Simulation summary

When potassium arsenide (P6_3/mmc) is calculated with PET-OMAD-S (machine-learned potential), the VRH shear modulus G is 6.55 GPa, the isotropic Young's modulus in the Voigt–Reuss–Hill (VRH) scheme is 16.89 GPa, the second-order elastic constant C11 is 23.63 GPa, the second-order elastic constant C12 is 11.95 GPa, the second-order elastic constant C13 is 4.71 GPa and the second-order elastic constant C33 is 30.29 GPa.
When FeSi-type PtAl (at 5 GPa) is calculated with PET-OMAD-S (machine-learned potential), the VRH shear modulus G is 78.78 GPa, the isotropic Young's modulus in the Voigt–Reuss–Hill (VRH) scheme is 209.9 GPa, the second-order elastic constant C11 is 323.5 GPa, the second-order elastic constant C12 is 150.7 GPa, the second-order elastic constant C44 is 74.07 GPa and the VRH Poisson's ratio is 0.332.
When Mg3NiO4 (Pm-3m) is calculated with CHGNet 0.3.0 (machine-learned potential) (remark: not the ground state), the VRH shear modulus G is 69.18 GPa, the isotropic Young's modulus in the Voigt–Reuss–Hill (VRH) scheme is 177.5 GPa, the second-order elastic constant C11 is 213.6 GPa, the second-order elastic constant C12 is 97.79 GPa, the second-order elastic constant C44 is 77.91 GPa and the VRH Poisson's ratio is 0.283.
We ran MACE-MPA-0 (machine-learned potential) on TiHfCN (P3m1) and found that its VRH shear modulus G is 132.0 GPa, its isotropic Young's modulus in the Voigt–Reuss–Hill (VRH) scheme is 332.7 GPa, its second-order elastic constant C11 is 452.8 GPa, its second-order elastic constant C12 is 142.0 GPa, its second-order elastic constant C13 is 100.0 GPa and its second-order elastic constant C33 is 490.9 GPa.
We ran PET-OMAD-S (machine-learned potential) on K4HI3 (Pm-3m) and found that its VRH shear modulus G is 6.78 GPa, its isotropic Young's modulus in the Voigt–Reuss–Hill (VRH) scheme is 17.33 GPa, its highest phonon frequency at q = 0 for the cell used in the calculation is 212.7 cm⁻¹, its VRH Poisson's ratio is 0.279, its longitudinal wave speed c_L in a polycrystal is 2.821 km s⁻¹ and its shear sound speed (polycrystalline) is 1.562 km s⁻¹.
Measurements on TiNbCN (alloy, Fm-3m) find a Young's modulus of 460 GPa (sound velocity). When TiNbCN (I4_1md) is calculated with PET-OMat-S (machine-learned potential), the VRH shear modulus G is 164.6 GPa, the isotropic Young's modulus in the Voigt–Reuss–Hill (VRH) scheme is 410.3 GPa, the second-order elastic constant C11 is 575.5 GPa, the second-order elastic constant C12 is 133.7 GPa, the second-order elastic constant C13 is 133.8 GPa and the second-order elastic constant C33 is 479.6 GPa.
We ran DFT-PBEsol on rock-salt MgSe (Fm-3m) and found that its VRH shear modulus G is 44.53 GPa, its isotropic Young's modulus in the Voigt–Reuss–Hill (VRH) scheme is 108.9 GPa, its second-order elastic constant C11 is 127.8 GPa, its second-order elastic constant C12 is 34.30 GPa and its second-order elastic constant C44 is 43.11 GPa.
We ran PET-OMat-S (machine-learned potential) on scandium phosphide (Fm-3m) (on the lattice of ScAs) and found that its VRH shear modulus G is 49.57 GPa, its isotropic Young's modulus in the Voigt–Reuss–Hill (VRH) scheme is 118.3 GPa, its second-order elastic constant C11 is 134.9 GPa, its second-order elastic constant C12 is 28.95 GPa, its second-order elastic constant C44 is 47.44 GPa and its VRH Poisson's ratio is 0.193.
We ran PET-OMAD-S (machine-learned potential) on AuPd2In (P-3m1) and found that its VRH shear modulus G is 35.46 GPa, its isotropic Young's modulus in the Voigt–Reuss–Hill (VRH) scheme is 98.23 GPa, its second-order elastic constant C11 is 158.4 GPa, its second-order elastic constant C12 is 116.8 GPa, its second-order elastic constant C13 is 127.8 GPa and its second-order elastic constant C33 is 267.1 GPa.
Measurements on ZnTe (F-43m) find a shear modulus of 23 GPa (polycrystal, 298 K). Measurements on ZnTe (zincblende, F-43m) find a Young's modulus of 64 GPa (isotropic polycrystal average). We ran DFT (LDA) on hexagonal zinc telluride (P6_3mc) and found that its VRH shear modulus G is 25.52 GPa, its isotropic Young's modulus in the Voigt–Reuss–Hill (VRH) scheme is 66.53 GPa, its second-order elastic constant C11 is 93.13 GPa, its second-order elastic constant C12 is 42.47 GPa and its second-order elastic constant C13 is 31.62 GPa.
When B2 IrAl is calculated with PET-OMAD-S (machine-learned potential), the VRH shear modulus G is 113.7 GPa, the isotropic Young's modulus in the Voigt–Reuss–Hill (VRH) scheme is 292.3 GPa, the second-order elastic constant C11 is 349.6 GPa, the second-order elastic constant C12 is 165.8 GPa, the second-order elastic constant C44 is 131.0 GPa and the VRH Poisson's ratio is 0.285.
We ran MACE-MPA-0 (machine-learned potential) on hexagonal nickel antimonide and found that its VRH shear modulus G is 57.28 GPa, its isotropic Young's modulus in the Voigt–Reuss–Hill (VRH) scheme is 146.1 GPa, its second-order elastic constant C11 is 185.6 GPa, its second-order elastic constant C12 is 90.00 GPa, its second-order elastic constant C13 is 62.69 GPa and its second-order elastic constant C33 is 178.1 GPa.
When Pb3CdS4 (R-3m) is calculated with PET-OMat-S (machine-learned potential), the VRH shear modulus G is 19.84 GPa, the isotropic Young's modulus in the Voigt–Reuss–Hill (VRH) scheme is 53.18 GPa, the second-order elastic constant C11 is 76.46 GPa, the second-order elastic constant C12 is 45.53 GPa, the second-order elastic constant C13 is 43.41 GPa and the second-order elastic constant C33 is 82.89 GPa.
Experiment gives AlSb (F-43m) at ambient pressure a shear modulus of 32.5 GPa (isotropic average), a Young's modulus of 83 GPa (polycrystal, 298 K), a C11 of 89.4 GPa (300 K) and a C12 of 43 GPa. Experiment gives AlSb (sphalerite, F-43m) at ambient pressure a C44 of 41.55 GPa (300 K, ultrasonic wave propagation). When AlSb (F-43m) (at 4 GPa) is calculated with DFT-PBEsol, the VRH shear modulus G is 28.55 GPa, the isotropic Young's modulus in the Voigt–Reuss–Hill (VRH) scheme is 75.50 GPa, the second-order elastic constant C11 is 96.16 GPa, the second-order elastic constant C12 is 58.09 GPa and the second-order elastic constant C44 is 37.47 GPa.
When In2AlP2As (I-4m2) is calculated with GFN1-xTB (tight binding), the VRH shear modulus G is 22.72 GPa, the isotropic Young's modulus in the Voigt–Reuss–Hill (VRH) scheme is 61.10 GPa, the second-order elastic constant C11 is 103.9 GPa, the second-order elastic constant C12 is 40.78 GPa, the second-order elastic constant C13 is 55.02 GPa and the second-order elastic constant C33 is 81.29 GPa.
When CsF (Fm-3m) is measured, the shear modulus is 9.61 GPa (NaCl structure, polycrystal, 298 K, Voigt-Reuss-Hill average of single-crystal constants, from single-crystal elastic constants), the Young's modulus is 25.41 GPa (NaCl structure, polycrystal, 298 K, Voigt-Reuss-Hill average of single-crystal constants, from single-crystal elastic constants), the C11 is 44.06 GPa (NaCl structure, single crystal, 298 K, adiabatic, ultrasonic), the C12 is 15.4 GPa (rocksalt), the C44 is 7.58 GPa (rocksalt) and the Poisson's ratio is 0.318 (Voigt-Reuss-Hill average of Haussühl's measured elastic constants). When rock salt cesium fluoride (Fm-3m) is calculated with DFT-PBE, the VRH shear modulus G is 9.51 GPa, the isotropic Young's modulus in the Voigt–Reuss–Hill (VRH) scheme is 24.74 GPa, the second-order elastic constant C11 is 37.21 GPa, the second-order elastic constant C12 is 12.49 GPa, the second-order elastic constant C44 is 7.97 GPa and the VRH Poisson's ratio is 0.301.